{"compound": "YV6Ge6", "space_group": "P6/mmm", "method": "DFT (r2SCAN)", "superconducting transition temperature for μ* = 0.10 [K]": 0.00, "superconducting transition temperature for μ* = 0.16 [K]": 0.00}
{"compound": "tantalum iron cobalt antimonide (Ta₂FeCoSb₂)", "space_group": "P4̄m2", "method": "DFT (r2SCAN)", "G [GPa]": 86, "Young's modulus of elasticity [GPa]": 223}
{"compound": "iron aluminum iridium oxide (FeAlIrO₆)", "space_group": "P3̄1c", "method": "r²SCAN+U", "density of states at the Fermi level [per eV per atom]": 0.075}
{"compound": "AuCu3-type Tl₃Tm", "method": "DFT (r2SCAN)", "orbital-resolved DOS at E_F for Tm 5d (eV⁻¹ per Tm atom)": 0.69, "orbital-resolved DOS at E_F for Tl 6s (eV⁻¹ per Tl atom)": 0.072, "orbital-resolved DOS at E_F for Tl 6p (eV⁻¹ per Tl atom)": 0.30}
{"compound": "intermetallic NbNi₅", "space_group": "F4̄3m", "system": "external pressure of 4 GPa", "method": "hybrid DFT (HSE06)", "lowest zone-center optical phonon frequency (negative if imaginary) [1/cm]": 114.2}
{"compound": "yttrium molybdenum boride (YMoB₄)", "space_group": "Pbam", "method": "DFT (r2SCAN)", "remark": "without LO-TO splitting", "top zone-centre optical mode [1/cm]": 870}
{"compound": "intermetallic Mn₂V₃Pt₂Ni₃", "space_group": "P4/mmm", "method": "PET-OMat-S (machine-learned potential)", "formation energy [eV/atom]": -0.22}
{"compound": "intermetallic Pt₅Al₃", "space_group": "Cmmm", "method": "DFT (r2SCAN)", "total DOS at the Fermi energy calculated with SOC [per eV per atom]": 0.32, "cohesive energy per atom with spin-orbit coupling (SOC) [eV/atom]": 5.48}
{"compound": "GaZnMgS₃Cl", "space_group": "P2₁/m", "method": "a hybrid's calculation of manganese's light (HSE06 ΔSCF on r²SCAN+U's structure, scaled to measurement)", "Mn²⁺ emission energy [eV]": 1.8}
{"compound": "BaSn2O3", "space_group": "C2/c", "system": "at 0.5 GPa", "method": "MACE-MPA-0 (machine-learned potential)", "cell volume per atom [A^3/atom]": 21.8}
{"compound": "nickel palladium silicide (NiPdSi)", "space_group": "P4/nmm", "method": "PBEsol+DMFT", "maximum long-time d-shell magnetic moment in the paramagnetic phase [Bohr magnetons]": 0.017, "maximum equal-time d-shell moment [Bohr magnetons]": 0.955, "QP mass enhancement": 1.096}
{"compound": "Rb3P11", "space_group": "Pbcn", "method": "r²SCAN+rVV10", "minimum P–P interatomic distance [angstrom]": 2.16, "closest Rb–P contact distance [angstrom]": 3.40}
{"compound": "C₆H₁₃Cl₂NO₅", "space_group": "P2₁", "method": "hybrid DFT (HSE06)", "computed E_gap [eV]": 6.20}
{"compound": "Cd3ZnS4", "space_group": "P-43m", "system": "holes", "method": "r²SCAN + spin-orbit coupling", "thermopower at 900 K for a doping level of 1e+18 cm⁻³ [uV/K]": 759, "thermopower at 900 K for a doping level of 1e+19 cm⁻³ [uV/K]": 561, "thermopower at 900 K for a doping level of 1e+20 cm⁻³ [uV/K]": 364, "thermopower at 900 K for a doping level of 1e+21 cm⁻³ [uV/K]": 176}
{"compound": "intermetallic Hf₂Zr₂Pt₃Au", "space_group": "P1", "method": "DFT (PBEsol)", "cell volume per atom [A^3/atom]": 18.5}
{"compound": "amorphous HfO₂ covered by MoRu", "method": "r²SCAN with HSE06 band edges", "remark": "a learned potential made the glass; doubtful", "hole barrier height [eV]": 3.805}
{"compound": "amorphous Al51La33Ta16 oxide", "method": "r²SCAN+rVV10", "remark": "a learned potential made the glass; this method failed its lab check; its conductivities tend to be low", "thermal conductivity at 300 K from Allen-Feldman theory [W m⁻¹ K⁻¹]": 0.789, "thermal diffusivity coefficient at 300 K [mm²/s]": 0.353}
{"compound": "barium neptunium sulfide (BaNpS₃)", "space_group": "Pnma", "method": "r²SCAN+rVV10", "C44 [GPa]": 24.1, "C55 [GPa]": 34.8, "C66 [GPa]": 29.0}
{"compound": "a-Te₀.₃₆S₀.₂₅Se₀.₂₅Ge₀.₁₄", "method": "r²SCAN+rVV10", "remark": "a learned potential made the glass; this method failed its lab check; its conductivities tend to be low", "κ_AF at 600 K [W m⁻¹ K⁻¹]": 0.133}
{"compound": "lanthanum platinum zinc germanide (La₂Pt₄ZnGe₃)", "space_group": "P4̄m2", "method": "DFT (r2SCAN)", "D_calc [g/cm^3]": 11.5}
{"compound": "K3SbO4", "space_group": "P-43n", "system": "on the lattice of Ag3SbO4", "method": "DFT (r2SCAN)", "computed E_g^dir [eV]": 3.928}
{"compound": "Na2GeTeS4", "space_group": "I-4", "method": "r²SCAN shifted to the HSE06 gap", "ordinary-ray index of refraction at a wavelength of 589 nm": 3.07, "index of refraction along c at a wavelength of 589 nm": 2.29}
{"compound": "Pb0.25Rh0.75O2", "space_group": "P42/mnm", "system": "random alloy", "method": "DFT (r2SCAN)", "mixing energy [meV/atom]": 57.2, "regular-solution interaction parameter [eV per shared site]": 0.916, "net magnetic spin moment μ_spin [Bohr magnetons per atom]": 0.24, "D_calc [g/cm^3]": 7.90, "V/V_Vegard − 1 [%]": 0.2}
{"compound": "platinum tin silicide (Pt₂SnSi)", "space_group": "Pmmn", "method": "DFT (r2SCAN)", "free-carrier plasma frequency [eV]": 6.15, "rms electron group velocity at E_F [×10⁵ m/s]": 9.24, "λ × ρ_0 [×10⁻¹⁶ Ω m²]": 12.6, "ω_p,min [eV]": 5.00, "largest principal value of ω_p [eV]": 7.42, "ρλ along the most favorable axis [×10⁻¹⁶ Ω m²]": 8.87}